DFT results

Crystal & Space group & Theory & Remark & Formation energy [eV per atom] & measured \\
\hline
Cu3NbTe2S2 & Cmm2 & r2SCAN & - & -0.54 & - \\
Ni$_{3}$In & Pm$\bar{3}$m, #221 & r2SCAN & - & -0.04 & Ni3In (P63/mmc): formation enthalpy -47.1 kJ/mol, or -0.122 eV per atom (at 298 K) \\
CdAlBr$_{3}$Cl & P$\bar{1}$, #2 & HSE06+D3 & - & -1.16 & - \\
MoTaCN & P3m1, #156 & revPBE & - & -0.40 & - \\
Gd$_{3}$ScS$_{6}$ & Pmn2$_{1}$, #31 & PBE & - & -2.03 & - \\
IrOBr2 & Immm & vdW-DF3-opt2 & - & -0.37 & - \\
AlB4O6N & P63mc & r2SCAN & - & -2.57 & - \\
ZrMn6Sn6 & P6/mmm & r2SCAN+rVV10 & - & -0.18 & - \\
ScOCl & R$\bar{3}$m, #166 & rev-vdW-DF2 & - & -3.17 & ScOCl (Pmmn): formation enthalpy -957.3 kJ/mol (298 K) \\
TaPt & P4/mmm, #123 & PBEsol & - & -0.67 & - \\
PbS2O7 & C2/c & r2SCANh & - & -1.41 & - \\
cubic Li$_{3}$Sb & - & PBEsol & - & -0.65 & - \\
Sr$_{2}$CoO$_{3}$Cl & P2/c, #13 & r2SCAN+U & - & -2.43 & - \\
RbYHgTe3 & Cmcm & r2SCAN & - & -1.17 & - \\
BaCuScS$_{3}$ & Cmcm, #63 & PBE & - & -1.65 & - \\
SrIr$_{2}$Al & R$\bar{3}$m, #166 & r2SCAN & - & -0.60 & - \\
C40 VSi$_{2}$ & - & LDA & - & -0.58 & formation enthalpy -125.52 kJ/mol (298 K) \\
Ca$_{2}$ThTe$_{4}$ & Cmmm, #65 & r2SCAN & - & -1.70 & - \\
CsZn4As3 & P4/mmm & r2SCAN+rVV10 & - & -0.40 & - \\
RaCuSeF & P4/nmm, #129 & r2SCAN+rVV10 & - & -2.19 & - \\
Ni2In-type Co$_{2}$Ge & - & r2SCAN & - & 0.07 & - \\
BaFeF4 & Cmc21 & r2SCAN & - & -3.29 & - \\
purple plague (AuAl2) & Fm-3m & revTPSS & - & -0.34 & formation enthalpy -30.2 kcal/mol (298 K) \\
aluminium chloride & C2/m & r2SCAN+rVV10 & - & -1.85 & formation enthalpy -704.3 kJ/mol (298.15 K, evaluated thermochemical table) \\
3R-CaSi2 & R-3m & PET-OMAD-S (machine-learned potential) & - & -0.43 & CaSi2 (6-layer polytype, R-3m): formation enthalpy -113.4 kJ/mol, or -0.3918 eV/atom (powder, 298 K, Knudsen effusion mass spectrometry and microbalance) \\
AcMgBiAs & I4/mmm, #139 & r2SCAN+rVV10 & - & -0.88 & - \\
Mg$_{3}$B$_{2}$N$_{4}$ & P$\bar{3}$m1, #164 & r2SCAN & - & -0.93 & - \\
In$_{2}$Nb$_{3}$Br$_{9}$ & C2/m, #12 & r2SCAN+rVV10 & - & -0.99 & - \\
Si2PH & Pnma & r2SCAN & - & -0.06 & - \\
TiPdGe & P-62m & PET-OMAD-S (machine-learned potential) & - & -0.76 & - \\
Li$_{4}$IBr$_{3}$ & Pm$\bar{3}$m, #221 & r2SCAN & doubtful: it includes the strain energy of another functional's geometry & -1.72 & - \\
Sb2Te2Se & R-3m & r2SCAN+D4 & - & -0.16 & - \\